We ran HSE on LaAuTe2 (Pnnm, #58) and found that its volume per atom is 35.0 Å3/atom.
When ScSb (Fm-3m) is measured, the volume is 25.05 Å³/atom (diffraction). We ran r²SCAN on scandium antimonide (Pm-3m, #221) and found that its volume per atom is 23.7 Å3/atom.
When Pt3Cu4 (R3m) (-1.5% biaxial strain in the (10-10) plane) is calculated with r²SCAN, the volume per atom is 13.2 Å3/atom.
We ran r2SCAN+rVV10 on C10H6CdN10O6 (C2/c) and found that its volume per atom is 11.1 Å3/atom.
We ran GGA-PBEsol on Ru2Cu (R32) and found that its volume per atom is 12.8 Å3/atom.
When WC-type ZrSe is calculated with r²SCAN, the volume per atom is 20.1 Å3/atom.
We ran r²SCAN on Cu2NiSbS4 (I-42m, #121) and found that its volume per atom is 19.2 Å3/atom.
We ran r²SCAN on YbNb(BO3)2 (R-3, #148) and found that its volume per atom is 11.1 Å3/atom.
When Be2Sn2P3Sb (C2, #5) is calculated with HISS+SOC, the volume per atom is 21.3 Å3/atom.
We ran MS-PBEl on Sr3CaS4 (Cmmm) and found that its volume per atom is 27.3 Å3/atom.
When Ca2Ni2Cu (Immm, #71) is calculated with HSE, the volume per atom is 18.7 Å3/atom.
We ran HSE on PdPt2Se3 (P42/mbc, #135) and found that its volume per atom is 19.8 Å3/atom.